## NaCaIrH6 (space group F-43m, #216)
HSE06 results
calculated lowest direct bandgap: 4.84 eV

## La3MgAlS7 (space group P63), Mg vacancy
HSE06 results
transition level (0/2-) above E_v: 0.76 eV
transition level (0/2-) below E_c: 2.61 eV

## Rb2PbZnF6 (space group Fm-3m), at 5 GPa
HSE06+BSE results
exciton binding energy (lowest direct state): 1.097 eV
E_X (lowest bright state): 5.232 eV
589 nm refractive index with excitonic contributions included: 1.722

## LiLaCd2O4 (space group Cmcm, #63)
r2SCAN results
CBM effective mass: 0.32 m0

## scheelite-type DyVO4
HSE06 results
remark: 4f levels left out
calculated band gap: 4.36 eV
expt.: DyVO4 (I41/amd): band gap = 3.72 eV (powder, diffuse reflectance)

## MoAl5 (space group P6322, #182)
AM05 results
remark: doubtful: it includes the strain energy of another functional's geometry
enthalpy of formation: -0.24 eV per atom

## β-B2O3 (space group Cmc21)
HSE06 results
calculated lowest direct bandgap: 10.89 eV
D_calc: 3.11 g/cm^3
formation energy with respect to competing phases: 15 meV/atom
expt.: density = 3.11 g/cm³ (B2O3-II)

## Sr2MnReO6 (space group P21/c)
r2SCAN+U results
V/N: 12.8 Å3/atom

## Ca4Pd3 (space group C2/c), no spin
r2SCAN results
D_calc: 4.46 g/cm^3
atomisation energy per atom: 3.58 eV per atom
total density of states (TDOS) at E_F: 0.457 per eV per atom

## TaNbCu2Si4 (space group P4mm)
PBEsol results
remark: without LO-TO splitting
top zone-centre optical mode: 384 1/cm

## I4/m Ti5Se4(110) on Fm-3m TaC(100)
r2SCAN+rVV10 results
interfacial work of separation: 1.08 J m⁻²
d_min (film–substrate): 2.16 Å
ΔΦ (Ti5Se4 relative to TaC): 0.117 eV

## ZrTe5 (space group Cm)
r2SCAN+rVV10 results
electron effective mass along b: 0.12 m0
electron effective mass along the a axis: 0.14 m0
effective mass of electrons along the ab-plane normal: 1.1 m0

## MgMnTi2O6 (space group R3)
r2SCAN+U results
elongation ratio of the Wulff shape: 1

## Ca4Sn5Ge2 (space group P2/m, #10)
r2SCAN results
Ge 4p electron count per atom (filled states): 3.3
centroid of the occupied Ge 4p PDOS (E_F = 0): -2.95 eV

## In2PaBr6 (space group P21/c, #14)
r2SCAN+rVV10 results
highest phonon frequency ω_max: 202 1/cm
maximum ω_LO(Γ): 202 1/cm
arithmetic mean of the phonon frequencies: 80 1/cm
T_D derived from the average phonon frequency: 154 K
widest gap in the phonon density of states: 55 1/cm
vibrational energy at 0 K: 15.0 meV/atom

## Sc5ZrN6 (space group C2/m)
r2SCAN results
width of the hyperbolic frequency range: 0.00 eV
mean imaginary part of the interband dielectric function from 800 to 2500 nm: 0.15

## InP, N migration by the interstitial mechanism, zinc-blende, charge +1, unpaired electrons: 2
HSE06 results
remark: If the spin changes on the way, to 0 unpaired electrons, the barrier in r2SCAN could be as low as 1.08 eV; If the spin changes on the way, to 0 unpaired electrons, the barrier in HSE06 could be as low as 1.18 eV
activation energy for 3D migration: 1.66 eV

## Pb2Sb2O7 (space group Ima2), at 600 K
r2SCAN results
Λ_median of heat-carrying phonons: 0.93 nm
thermal-conductivity-weighted median phonon group velocity: 1.6 km s⁻¹
median τ of heat-carrying phonons: 0.84 ps

## Ti2V3Si4 (space group P21/c, #14)
r2SCAN results
mean Bader charge on titanium atoms: 1.32 e
mean Bader charge on vanadium atoms: 0.80 e
mean Bader charge on silicon atoms: -1.26 e

## Ti3Ta2NbC6 (space group C2/m)
r2SCAN results
ρλ product along the least favorable axis: 11.6 ×10⁻¹⁶ Ω m²

## Ta3Al2C (space group P4132, #213)
HSE06 results
calculated band gap: 0.00 eV

## Au2CdSnS3Se (space group Cm, #8)
PBEsol results
enthalpy of formation: -0.22 eV per atom

## BiTeO4 (space group Cc, #9)
r2SCAN results
elastic tensor component C46: -0.2 GPa

## half-Heusler MgCuSb
r2SCAN results
vibrational Helmholtz free energy at 50 K: 29 meV/atom
vibrational Helmholtz free energy at 100 K: 25 meV/atom
vibrational Helmholtz free energy at 200 K: 6 meV/atom
vibrational Helmholtz free energy at 298 K: -25 meV/atom
vibrational Helmholtz free energy at 600 K: -161 meV/atom
vibrational Helmholtz free energy at 1000 K: -402 meV/atom